Simulation summary

formula  space group  system  experiment  theory  remark  result
ZnP4O11  P-1  -  -  r²SCAN  -  elastic stiffness constant C11 89.7 GPa; elastic stiffness constant C12 6.6 GPa; elastic stiffness constant C13 13.6 GPa; elastic stiffness constant C22 90.2 GPa; elastic stiffness constant C23 16.2 GPa; elastic stiffness constant C33 79.9 GPa
ScPdZn  P-62m  -  -  r²SCAN  -  reflectivity for light of wavelength 450 nm 49 %; reflectivity for light of wavelength 550 nm 57 %; reflectivity for light of wavelength 633 nm 62 %; reflectivity for light of wavelength 650 nm 62 %
SnCd4S3Te2  Cm  neutral tellurium-site vacancy (V_{Te}) (next to 3 Cd and 3 Sn), 30-atom cell  -  r2SCAN+SOC  -  density of electronic states g(E) within roughly 0.4 eV on either side of the Fermi level 0.153 states/eV per atom
CrPd5Sb  P4/mmm  -  -  r²SCAN  -  shortest Pd–Sb distance 2.64 Å; shortest Cr–Pd distance 2.78 Å; NN Pd–Pd separation 2.78 Å
Pb2Mg2Se3Te(0 1 0) surface  P1  8.3 Å film  -  HSE06  -  average nearest-neighbor distance 2.663 Å; vertical distance between the film's topmost and bottommost nuclei 7.032 Å; minimum atomic pair distance r_min 2.470 Å
I-MoCu2S4  I-42m  at 300 K  -  r2SCAN+rVV10  -  heat-carrier mean free path (median) 39 nm; median vg (heat carriers) 2.4 km/s; median τ of heat-carrying phonons 15 ps
Na2Li2TiSe4  I-42m  -  -  r2SCAN+rVV10  -  DOS effective mass md* of the conduction band 3.8 mₑ; CB effective density of states at 300 K 1.9e+20 cm^-3; CB1–CB2 separation 0.01 eV; hole effective mass 2.7 mₑ; density of states effective mass of holes 9.2 mₑ; effective valence band density of states (300 K) 7e+20 cm^-3
CrInTe3  P21/m  -  -  r2SCAN+rVV10  -  magnitude of the Cr spin magnetic moment with spin-orbit coupling 3.21 μB; magnitude of the Te spin magnetic moment with spin-orbit coupling 0.11 μB
GaMg2LaGe  I4mm  -  -  r²SCAN  -  reflectivity for light of wavelength 450 nm 52 %; reflectivity for light of wavelength 550 nm 51 %; reflectivity for light of wavelength 633 nm 53 %; reflectivity for light of wavelength 650 nm 53 %
Ti5Te  Cmmm  -  -  r²SCAN  -  maximum sphere-projected spin moment 1.08 μB
La3CuGeSe7  P63  F on Se's site, site 6c at 0.1 0.58 0.26, in the growth that favours it most  -  r2SCAN+rVV10 with HSE06 band edges  -  charge-state +1 formation energy (EF at the VB maximum) 0.68 eV; charge-state 0 formation energy (EF at the VB maximum) 2.08 eV; charge-state -1 formation energy (EF at the VB maximum) 2.81 eV
YCaAsSe  R3m  at 300 K  -  r2SCAN+rVV10  -  50% thermal conductivity accumulation frequency 84 cm⁻¹; 90% thermal conductivity accumulation frequency 139 cm⁻¹
YS on GaN(000-1)  -  -  -  r²SCAN  -  γ_int 0.75 J/m²
Al8Ag3Ca3  Immm  -  -  r²SCAN  -  real part ε1 of the complex permittivity for 633 nm light -3.5; absorptive part ε2 of the complex permittivity for 633 nm light 26
Sc5CuTe8  F-43m  -  -  r2SCAN+rVV10  -  Cu RMS displacement per axis at 298 K 0.128 Å; Sc RMS displacement per axis at 298 K 0.116 Å; Te RMS displacement per axis at 298 K 0.113 Å
PbCa2F8  C2/m  -  -  r²SCAN  -  V/N 14.3 Å³ per atom
Rh4WMg3  I4/mmm  -  -  r²SCAN  -  CIELAB lightness L* 78; CIELAB a* 0.00; b* coordinate in CIELAB colour space 2; metric chroma C*ab 2
La6Ge2RuS14  P3  -  -  r²SCAN  -  elastic stiffness constant C11 111 GPa; elastic stiffness constant C12 38.9 GPa; elastic stiffness constant C13 43.9 GPa; elastic stiffness constant C33 88.5 GPa; elastic stiffness constant C44 35.6 GPa; elastic stiffness constant C14 -0.5 GPa
YHfIn6  P4/mmm  -  -  r²SCAN  -  density of states at the Fermi level 0.31 per eV per atom
TaNbSnC  R-3m  -  -  r²SCAN  -  bulk elastic modulus 172 GPa
HgNi  Pm-3m  -  -  PET-MAD-S 1.6 (machine-learned potential)  without LO-TO splitting  highest phonon wavenumber at q = 0 (without LO–TO splitting) 175 cm⁻¹
Fe3Y  R-3m  -  -  r2SCANh  -  V/N 16.2 Å³ per atom
IrBaSbO6  P312  -  -  r2SCAN and HSE06  -  static dielectric constant ε0 11.0
trippkeite (CuAs2O4)  -  -0.75% biaxial strain in the (110) plane  unstrained CuAs2O4 (P42/mbc): a = 8.592, c = 5.573 Å (diffraction); unstrained CuAs2O4 (trippkeite, P42/mbc): density 4.49 g/cm³ (single crystal)  r2SCAN+D3(BJ)  -  a 8.526 Å; c-axis lattice parameter 5.492 Å; D_calc 4.615 g cm⁻³; average nearest-neighbor distance 1.810 Å; d_min(As–first shell) 1.770 Å; maximum first-shell bond length around arsenic 1.825 Å